Calculated properties

HfVTe4 (hafnium vanadium telluride) in C2/m, #12 / r²SCAN+rVV10 / volume: 28.4 Å³/atom
S1 Sc2 Se2 in Fddd, #70, without spin polarization / r²SCAN+rVV10 / volume: 22.8 Å³/atom
TlPd2F5 (thallium palladium fluoride) in Imma, #74 / DFT-r2SCAN / volume: 16.1 Å³/atom
rutile tin dioxide in P42/mnm, #136, +1% equibiaxial strain in (100) / TM / volume: 12.4 Å³/atom; vs observed: unstrained SnO2 (P42/mnm): volume 11.97 Å³/atom (diffraction)
Pt-Al-Sn compound Pt6AlSn in P4/mmm, #123 / DFT-r2SCAN / volume: 15.5 Å³/atom
Mg-Hf-Pd-Zn compound MgHfPdZn in F-43m, #216 / DFT-r2SCAN / volume: 17.0 Å³/atom
F1 Nb1 O3 Tl2 in I4mm, #107 / DFT-r2SCAN / volume: 16.9 Å³/atom
Hf2AlB6 in P6/mmm / DFT-r2SCAN / volume: 9.4 Å³/atom
C14H12O10Pb2S2 in P21/c / r²SCAN+rVV10 / volume: 10.8 Å³/atom
ScVO4 in P2/c, -2.4% uniaxial strain along [010] / DFT-r2SCAN / volume: 10.1 Å³/atom; vs observed: unstrained ScVO4 (I41/amd): volume 11.79 Å³/atom (296 K, diffraction)
Ge1 Pt3 Si4 Y2 in P-4m2, #115 / DFT-r2SCAN / volume: 17.4 Å³/atom
Mg2VO3 in Immm / DFT-r2SCAN / volume: 9.5 Å³/atom
Rb2BeO2 (rubidium beryllium oxide) in I4/mmm, #139 / PBEsol+D3(BJ) / volume: 19.7 Å³/atom
Bi4Sb3Te in Pm / r²SCAN+rVV10 / volume: 32.5 Å³/atom
TiW2Ge6 (titanium tungsten germanide) in C222, #21 / DFT-r2SCAN / volume: 15.2 Å³/atom
Br1 Ga1 O3 Sr2 in P4/nmm, #129, at a pressure of 9 GPa / DFT-r2SCAN / volume: 15.1 Å³/atom
Rh-Ga-Al compound RhGa2Al6 in P-62m, #189 / DFT-r2SCAN / volume: 16.2 Å³/atom
TiVMoRu in F-43m / SG4 / volume: 14.1 Å³/atom
NaLa4AgO8 (sodium lanthanum silver oxide) in Cmmm, #65, without spin polarization / DFT-r2SCAN / volume: 15.1 Å³/atom
Mg-Nb-Pt compound MgNbPt2 in P4/mmm, #123 / DFT-r2SCAN / volume: 15.8 Å³/atom
C20H10Cl8O4 in P-1, #2 / DFT (LDA) / volume: 11.8 Å³/atom
Hg4 Se2 Te5 Zn3 in R3m, #160, +2.4% equibiaxial strain in (11-20) / DFT-HSE06 / volume: 31.8 Å³/atom
C1 Ge3 Si4 in Amm2, #38, at a pressure of 12 GPa / DFT-PBEsol / volume: 16.5 Å³/atom
W-Pt compound WPt2 in Immm, #71, -0.75% strain applied along the [100] axis / DFT-HSE06 / volume: 15.0 Å³/atom
cubic barium disilicide / PET-OMAD-S (machine-learned potential) / volume: 24.8 Å³/atom; vs observed: BaSi2 (P-3m1): volume 25.20 Å³/atom (diffraction)
LiZn2ScSe4 in I-42m, at 1 GPa / DFT-HSE06 / volume: 24.1 Å³/atom
strontium orthogermanate in P21/m, #11 / r²SCAN+rVV10 / volume: 15.4 Å³/atom
Ta2W2MoN5 (tantalum tungsten molybdenum nitride) in P3m1, #156 / MS-PBEl / volume: 10.4 Å³/atom
Ac1 K1 Pb1 Se4 Sn1 in I-4m2, #119 / PET-MAD-S 1.6 (machine-learned potential) / volume: 30.8 Å³/atom
L21 UNi2In, +3.6% equibiaxial strain in (001) / DFT-PBEsol / volume: 16.9 Å³/atom
Br6 Cs1 Mg1 Sb1 in P312, #149 / DFT-PBEsol / volume: 38.7 Å³/atom
HoMn2Ge2 (holmium manganese germanide) in I4/mmm, #139 / DFT-r2SCAN / volume: 17.9 Å³/atom